Computed values

With r²SCAN + spin-orbit coupling, we obtain for hexagonal CaZnSn [P63mc, no. 186] (remark: The undoped crystal's own electrons and holes change the coefficient by 10 μV/K or more up to 10²⁰ per cm³ at 300 K, up to 10²⁰ at 600 K and up to 10²⁰ at 900 K, and the second set's often at heavier doping and lower temperature too. Those values, of which some even have their sign reversed, hang on the overlap, and on giving electrons and holes the same relaxation time. r2SCAN can close a real gap) a undoped Seebeck coefficient (a, 300 K) of -23 μV/K, a undoped Seebeck coefficient (a, 600 K) of -42 μV/K, a undoped Seebeck coefficient (a, 900 K) of -53 μV/K, a undoped Seebeck coefficient (c, 300 K) of 8 μV/K, a undoped Seebeck coefficient (c, 600 K) of 17 μV/K and a undoped Seebeck coefficient (c, 900 K) of 26 μV/K.

When unstrained HgSe (zinc blende, F-43m) is measured, the electron mass is 0.03 m_e. Calculations on trigonal HgSe [P3221, no. 154] (under uniaxial strain of +0.8% in the [1-100] direction) with DFT (PBEsol) (remark: doubtful: two programs disagree under PBEsol) yield a mean electron mass of 1.10 electron masses.

With DFT-LDA, we obtain for Pb2SnS3 [Pmmn] a volume of 23.9 Å³ per atom.

With DFT (r2SCAN), we obtain for monoclinic NaGaH3BP2O10 [C2/c, no. 15] a volume of 9.5 Å³ per atom.

With DFT (r2SCAN), we obtain for Zr2Co2Si [C2/c] (remark: metallic, and in good metals electrons carry most of the heat) a bulk over shear modulus of 3.50, a longitudinal sound speed of 5.71 km/s, a transverse sound speed of 2.60 km/s, a mean sound speed of 2.93 km/s, a Debye temperature of 351 K and a minimum lattice thermal conductivity of 0.99 W/(m K).

Calculations on hexagonal Na3Sr3Sb2As [P-62m, no. 189] with hybrid DFT (HSE06) yield a calculated least direct gap of 1.67 eV, a calculated band gap with spin-orbit coupling of 1.57 eV and a calculated least direct gap with spin-orbit coupling of 1.57 eV.

Calculations on rhombohedral Ba2RuIrO6 [R-3m, no. 166] with DFT (r2SCAN) yield a density of 8.01 g/cm³.

Calculations on orthorhombic BaNiP [Cmce, no. 64] with DFT (r2SCAN) yield a wavelength (dip in reflectance) of 510 nm and a reflectance (dip in reflectance) of 32 %.

Calculations on hole carriers in monoclinic BaMo2O4(PO4)2 [P21/c, no. 14] with HSE06 + spin-orbit coupling (remark: The holes are so heavy that they may hop rather than move in bands, which the calculation assumes) yield a Seebeck coefficient at 900 K (doping 1e+18 per cm³) of 842 μV/K, a Seebeck coefficient at 900 K (doping 1e+19 per cm³) of 644 μV/K, a Seebeck coefficient at 900 K (doping 1e+20 per cm³) of 445 μV/K and a Seebeck coefficient at 900 K (doping 1e+21 per cm³) of 246 μV/K.

As measured, Na6MnCl8 (Fm-3m) has a highest zone-centre phonon of 208 cm⁻¹ (powder, Raman). Calculations on Suzuki phase Na6MnCl8 with r²SCAN+U (remark: without LO-TO splitting) yield a top optical phonon of 227 cm⁻¹.

With r²SCAN+rVV10, we obtain for triclinic SrAg2SnSeS3 [P1, no. 1] a mean phonon frequency (Ag) of 77 cm-1, a mean phonon frequency (Sr) of 83 cm-1, a mean phonon frequency (Sn) of 146 cm-1, a mean phonon frequency (Se) of 137 cm-1 and a mean phonon frequency (S) of 219 cm-1.

Calculations on orthorhombic Ta4V2Si5 [Ibam, no. 72] with DFT (r2SCAN) yield a colour CIELAB (L*) of 75, a colour CIELAB (a*) of 2, a colour CIELAB (b*) of 0.00 and a colour CIELAB (C*) of 2.